First-principles data

Task: estimate the HSE06+SOC result for Ge1 I2 La2 (space group R-3m).
Answer: S (undoped, τ ∝ 1/DOS, 300 K) -162 μV/K, S (undoped, τ ∝ 1/DOS, 600 K) -401 μV/K and S (undoped, τ ∝ 1/DOS, 900 K) -353 μV/K

Q: What does r2SCAN+rVV10 give for Cu(HSeO3)2·2H2O (space group P2_1/c) (remark: without LO-TO splitting)?
A: The highest optical phonon frequency at Γ is 3567 cm^-1.

Q: What does r2SCAN with HSE06 band edges give for Ca on the Ta site (Ca_Ta) in Ca1 O21 P6 Ta2 (space group C2/m) (site 4g at 0 0.24 0) (remark: further charges may be stable)?
A: The E_ZPL (hole capture, initial charge -3) is 2.43 eV, the lattice reorganization energy λ (h⁺ capture, initial q = -3) is 0.48 eV, the average phonon energy for hole capture in charge state -3 is 98 meV, the Huang–Rhys factor (lower bound) for hole capture in the -3 charge state is 4.8, the classical hole capture barrier from the configuration coordinate diagram (initial charge -3) is 2.00 eV and the peak emission energy Eem for hole capture at charge -3 (if radiative) is 1.95 eV.

Task: estimate the r2SCAN meta-GGA result for H6 Rh3 Y1 (space group R32).
Answer: unscreened Drude plasma frequency ħω_p 4.72 eV, −Re(ε)/Im(ε) at a wavelength of 633 nm 0.12, αs (opaque sample) 48 %, visible light transmission (VLT) through a 10 nm film 38 % and average interband contribution to Im(ε) in the 800–2500 nm range 19

Task: estimate the RS-DDH result for Ca1 Pb1 Sr2 Te4 (space group P2/m) (+1.5% uniaxial strain along [001], other dimensions held).
Answer: computed minimum direct energy gap 2.934 eV

Task: estimate the r2SCAN shifted to the HSE06 gap result for Au5 Fr1 Rb4 (space group P4/mmm).
Answer: long-wavelength refractive index 2.52, high-frequency dielectric constant 6.34, optical constant n at 589 nm 3.17, optical anisotropy Δn in the long-wavelength limit 0.035, optical birefringence at 589 nm 0.148 and direct-transition absorption onset at α = 1 × 10⁴ cm⁻¹ 1.84 eV

Q: What does r2SCAN meta-GGA give for the (001) face of wadsleyite (Mg2SiO4) (space group Imma) (top layer a half layer of Mg4O4, then 2 O, from the bulk band edges)?
A: The surface EA is 1.75 eV.

Q: What does r2SCAN meta-GGA give for Sr3MoO6 (space group R-3)?
A: The √⟨u²⟩ per Cartesian component for Sr at 298 K is 0.085 angstrom, the √⟨u²⟩ per Cartesian component for Mo at 298 K is 0.071 angstrom and the √⟨u²⟩ per Cartesian component for O at 298 K is 0.092 angstrom.

Q: What does GGA-PBEsol give for Hf1 O3 Pb1 (space group P2_1/m)?
A: The computed minimum direct energy gap is 2.849 eV.
Experimentally, Hf1 O3 Pb1 (perovskite, Pbam) has a band gap of 3.4 eV (optical measurement).

Q: What does r2SCAN+rVV10 give for Ga substituting for B (Ga_B) (site 3 of 4) in B4 Co2 Fe1 Ni1 (space group Pm) (1 in 16)?
A: The DOS within ~0.4 eV of EF is 0.372 states/eV per atom.

Q: What does r2SCAN meta-GGA give for Ga1 La2 Mg1 (space group P4/mmm)?
A: The ΔEf is -0.37 eV per atom.

Q: What does r2SCAN meta-GGA give for Ba2 O6 Sr1 W1 (space group P2_1/c)?
A: The mean Bader basin volume V_Bader of Ba is 23.8 Å³, the mean Bader basin volume V_Bader of Sr is 15.5 Å³, the mean Bader basin volume V_Bader of W is 8.5 Å³ and the mean Bader basin volume V_Bader of O is 14.5 Å³.

Task: estimate the r2SCAN+SOC result for holes in Na2PtF6 (space group P321) (remark: The holes are so heavy that they may hop rather than move in bands, which the calculation assumes).
Answer: Seebeck coefficient α for a doping density of 1e+18/cm³ at 600 K 811 μV/K, Seebeck coefficient α for a doping density of 1e+19/cm³ at 600 K 612 μV/K, Seebeck coefficient α for a doping density of 1e+20/cm³ at 600 K 413 μV/K and Seebeck coefficient α for a doping density of 1e+21/cm³ at 600 K 209 μV/K

Task: estimate the HSE06 hybrid DFT result for Mg1 P2 Si1 (space group Pna2_1).
Answer: lowest zone-center optical phonon frequency (negative if imaginary) 97.74 cm^-1

Q: What does r2SCAN meta-GGA give for Ag2 In2 Sr1 (space group I4/mmm)?
A: The CIE 1976 lightness is 85, the a* is -2, the colour coordinate b* is 2 and the C* is 3.

Task: estimate the HSE06 hybrid DFT result for As8 Sn2 Sr4 Th3 (space group R-3m).
Answer: computed lowest direct bandgap 0.68 eV

Q: What does r2SCAN meta-GGA give for Ni6 Ti1 V1 (space group P-6m2)?
A: The elastic modulus c11 is 381 GPa, the elastic modulus c12 is 158 GPa, the elastic modulus c13 is 128 GPa, the elastic modulus c33 is 416 GPa and the elastic modulus c44 is 71.0 GPa.

Q: What does r2SCAN+rVV10 give for Ba1 Sn1 Te2 (space group P2_1/c)?
A: The Ba phonon band center is 78 cm^-1, the Sn phonon band center is 91 cm^-1 and the Te phonon band center is 88 cm^-1.

Task: estimate the r2SCAN+rVV10 result for amorphous Y2Hf2O7 (remark: a learned potential made the glass).
Answer: ε∞ 4.10 and static relative permittivity 20.0

Task: estimate the r2SCAN meta-GGA result for Ga1 Pd1 Tm1 (space group Pnma).
Answer: elastic modulus c44 48.9 GPa, elastic modulus c55 13.6 GPa and elastic modulus c66 22.8 GPa

Task: estimate the GGA-PBEsol result for GaAl2As2P (space group I-4m2) (remark: doubtful).
Answer: electron effective mass 0.34 m0

Task: estimate the r2SCAN+rVV10 result for Ca3 Cu2 (space group Cmc2_1).
Answer: volume-normalised absorption cross-section of a small spherical particle in water over 400–700 nm 51 μm²/μm³ and volume-normalised absorption cross-section of a small spherical particle in water over 700–1350 nm 4.7 μm²/μm³

Task: estimate the r2SCAN meta-GGA result for Cu4 Ni1 Y1 (space group P-6m2).
Answer: bulk modulus B0 133 GPa

Task: estimate the r2SCAN meta-GGA result for Ra2EuWO6 (space group Fm-3m).
Answer: highest ν_NQR(O) 0.015 MHz